Calculated properties

At the r2SCAN level, rhombohedral Pt₃AuB [R3̄m] shows a bulk modulus K of 214 GPa.
At the PBEsol level, CuAu-ordered Ga₂AsSb shows a bulk modulus K of 59 GPa.
At the r2SCAN+rVV10 level, triclinic Bi₁₂MoSb₁₁Te₃₆ [P1] shows a bulk modulus K of 30 GPa.
According to r2SCAN, PdSnS [P213] has a bulk modulus K of 104 GPa.
At the r2SCAN level, Cs2U3O8(TeO3)2 [P-1] shows a bulk modulus K of 24 GPa.
According to r2SCAN+rVV10, Hg2CdS3 [Cc] has a bulk modulus K of 62 GPa.
At the r2SCAN level, orthorhombic PbV₂O₆ [Pnma] shows a bulk modulus K of 82 GPa. As measured, PbV2O6 (Pnma) has a bulk modulus of 86.1 GPa (synchrotron powder X-ray diffraction under pressure in neon).
At the r2SCAN+rVV10 level, rhombohedral Nd₃Pt₂ [R3̄] shows a bulk modulus K of 76 GPa.
At the r2SCAN level, trigonal LiFeAu₂Al₂ [P3̄m1] shows a bulk modulus K of 85 GPa.
According to r2SCAN, B2 CoGa [Pm-3m] has a bulk modulus K of 186 GPa.
According to SevenNet-0 (machine-learned potential), tetragonal BaYNO [P4/mmm] has a bulk modulus K of 89 GPa.
At the r2SCAN level, tetragonal Ca₃SnTe₄ [P4/mmm] shows a bulk modulus K of 41 GPa.
According to r2SCAN, cubic YZrRu₄ [F4̄3m] has a bulk modulus K of 205 GPa.
At the r2SCAN level, rhombohedral Sr₃MgPt₈ [R3m] shows a bulk modulus K of 139 GPa.
According to r2SCAN, DyTiSbO6 [P312] has a bulk modulus K of 166 GPa.
According to r2SCAN, Ni3IrSi2 [Pmc21] has a bulk modulus K of 239 GPa.